DFT results

compound & symmetry & system & functional & remark & effective mass of electrons [m_0] & observed \\
\hline
La3NbO7 & No. 63 & - & DFT (PBEsol) & doubtful & 1.44 & - \\
SnBr2 & Pnma & -3.6% biaxial strain in the (001) plane & rev-vdW-DF2 & - & 0.82 & - \\
3C-SiC & F-43m & +3.6% shear strain between [001] and [110] & GFN1-xTB (tight binding) & doubtful & 0.43 & unstrained SiC (zincblende, F-43m): electron mass 0.31 m_e \\
zinc-blende cadmium(II) telluride & No. 216 & +3.6% equibiaxial strain in (001), other strain components zero & DFT (PBEsol) & - & 0.04 & unstrained CdTe (zincblende, F-43m): electron mass 0.1 m_e (300 K) \\
Sc2InAlN4 & No. 160 & - & DFT (PBE) & - & 0.44 & - \\
rosiaite-type strontium metaantimonate & - & - & GLLB-SC & - & 0.50 & - \\
LiAg3Br4 & No. 221 & - & DFT (PBE) & - & 0.21 & - \\
wurtzite ZnS & P63mc & -3% biaxial strain in the (11-20) plane & DFT (PBEsol) & - & 0.18 & unstrained ZnS (P63mc): electron mass 0.28 m_e (experimental value quoted from Madelung's 1992 compilation) \\
Sr2AlSbO6 & No. 87 & - & r2SCAN meta-GGA & - & 0.35 & - \\
Hf4SSe7 & No. 8 & biaxial ε_∥ = -2.4%, (100) plane & LAK & doubtful & 0.40 & - \\
AlBAs2 & No. 160 & - & DFT (PBEsol) & - & 0.32 & - \\
zinc-blende boron monophosphide & - & +1.5% equibiaxial strain in (110), other strain components zero & GFN1-xTB (tight binding) & - & 0.53 & unstrained BP (zincblende, F-43m): electron mass 0.67 m_e (300 K) \\
ZB indium monophosphide & - & uniaxially strained by -2.4% along [111] & mBJ & - & 0.12 & unstrained InP (F-43m): electron mass 0.08 m_e (300 K) \\
magnesium carbodiimide (MgCN2) & No. 166 & - & BLYP & - & 0.92 & - \\
rock-salt strontium monoselenide & No. 225 & - & DFT (PBEsol) & - & 0.37 & - \\
SrGa2Ge2O8 & No. 14 & - & r2SCAN meta-GGA & - & 0.42 & - \\
caesium silver antimony chloride double perovskite & No. 225 & under an applied pressure of 4 GPa & DFT (PBEsol) & - & 0.35 & - \\
InAlN2 & No. 160 & biaxial ε_∥ = +1.6%, (0001) plane & revPBE+D3(BJ) & - & 0.13 & - \\
löllingite (iron diarsenide) & - & uniaxially strained by -1.5% along [100] & r2SCAN meta-GGA & - & 1.45 & - \\
ScInN2 & P-4m2 & - & r2SCAN meta-GGA & - & 0.28 & - \\
Ga5Al3Se6S2 & No. 156 & +2% equibiaxial strain in (0001), other strain components zero & PBE+D3(BJ) & - & 0.19 & - \\
half-Heusler ScNiSb & No. 216 & under an applied pressure of 10 GPa & LDA+SOC & doubtful: the gap is so narrow that the bands may be inverted & 0.78 & - \\
Na4I3Cl & Pm-3m & - & DFT (PBE) & - & 0.31 & - \\
ScAl2N3 & No. 119 & - & DFT (PBEsol) & doubtful & 0.46 & - \\
rhombohedral perovskite potassium metaniobate & - & - & DFT (PBEsol) & doubtful & 0.65 & - \\
YAlN2 & P3m1 & - & DFT-LDA & - & 0.26 & - \\
TlAgI2 & No. 140 & - & r2SCAN+rVV10 & - & 0.45 & - \\
K2PdC2 & P-3m1 & - & DFT (PBE) & - & 0.36 & - \\
pyrite ferrous disulfide & No. 205 & under an applied pressure of 15 GPa & GLLB-SC & - & 0.39 & - \\
CaMg2Sb2 & No. 164 & under an applied pressure of 3 GPa & PBEsol+D3 & - & 0.30 & - \\
Al2AsP & No. 160 & - & DFT-LDA & - & 0.31 & - \\
vacancy-ordered double perovskite rubidium hexachlorozirconate & No. 225 & - & r2SCAN+rVV10 & - & 2.31 & - \\